Simulation summary

| Compound | Symmetry | Case | Method | Remark | Calculated bandgap energy [eV] | measured |
|---|---|---|---|---|---|---|
| Mg4CuO5 | I4/mmm | - | r2SCAN+U | - | 0.0 | - |
| Na6RhH8 | Fm-3m | - | DFT (r2SCAN) | - | 0.0 | - |
| monoclinic barium bismuthate | C2/m | +3% uniaxial strain along [001] | DFT (PBEsol) | doubtful: the gap is so narrow that the bands may be crossed or inverted | 0.1 | - |
| TaHoCa2O6 | P2_1/c | - | GW (G₀W₀@r2SCAN) | 4f levels left out | 6.4 | - |
| Na4BaSb2 | R-3m | - | hybrid DFT (HSE06) | - | 1.4 | - |
| Cu3AsSeS3 | Cm | - | DFT (PBEsol) | - | 0.0 | - |
| Cs2KHTe | P4/mmm | - | hybrid DFT (HSE06) | - | 2.4 | - |
| NbTaAs4 | P1 | - | HISS | - | 0.0 | - |
| Cd2ClF3 | Cmcm | - | hybrid DFT (HSE06) | - | 4.3 | - |
| RbK2VBr6 | R3 | - | hybrid DFT (HSE06) | - | 2.9 | - |
| ZnMgO2 | P3m1 | 2 + 2 superlattice | hybrid DFT (HSE06) | - | 3.3 | ZnMgO2 (alloy, P63mc): band gap 4.5 eV (film) |
| VTlF6 | R-3m | on the lattice of TlTaF6 | DFT (LDA) | - | 2.1 | - |
| C4H7I2NS2 | Cc | +2.4% uniaxial strain along [010], other dimensions held | hybrid DFT (HSE06) | - | 3.2 | - |
| C10H17N5O5 | P2_1 | - | hybrid DFT (HSE06) | - | 5.2 | - |
| chalcopyrite copper gallium sulfide | - | -2.4% biaxial strain in the (110) plane | hybrid DFT (HSE06) | - | 2.3 | unstrained CuGaS2 (chalcopyrite, I-42d): band gap 2.43 eV |
| CsYHgSe3 | Cmcm | - | HSE06+D3 | - | 2.4 | band gap 2.54 eV (orthorhombic, single crystal, (001) face, measured on (001) crystal face) |
| Th3SeS2 | P-3m1 | - | DFT (r2SCAN) | - | 0.0 | - |
| Al2Ga6Se5S3 | P3m1 | - | evGW0@r2SCAN | - | 2.1 | - |
| CuTi2HfN | P4/mmm | - | DFT (r2SCAN) | - | 0.0 | - |
| Ca4Sc6O13 | I-43m | - | HSE12s | - | 5.4 | - |
| CdGeO3 (cadmium metagermanate) | Pnma | on the lattice of CdSnO3 | DFT (r2SCAN) | - | 0.5 | - |
| Ba5TeS4 | R-3m | - | r2SCANh | - | 2.3 | - |
| Se | Cc | - | hybrid DFT (HSE06) | - | 2.2 | Se (hexagonal, P3121): band gap 1.74 eV (300 K) |
| RhLi4SbO6 | C2 | - | hybrid DFT (HSE06) | - | 4.2 | - |
| YLaNa2S4 | P2/m | - | hybrid DFT (HSE06) | - | 3.3 | - |
| ScMoN3 | Cmcm | on the lattice of YMoN3 | DFT (r2SCAN) | - | 0.8 | - |
| Al2Li2Se3Te | C2 | - | DFT (r2SCAN) | - | 3.1 | - |
| TlHg2PdF8 | P-1 | - | hybrid DFT (HSE06) | - | 2.3 | - |
| GdCaNaF6 | P3 | - | hybrid DFT (HSE06) | - | 9.8 | - |
| HoPo | Fm-3m | - | r2SCAN+rVV10 | 4f levels left out | 0.0 | - |
| RuZr2Sc | Immm | - | DFT (r2SCAN) | - | 0.0 | - |
| NbNaS2 | P-6m2 | -3% biaxial strain in the (0001) plane | DFT (r2SCAN) | - | 0.8 | - |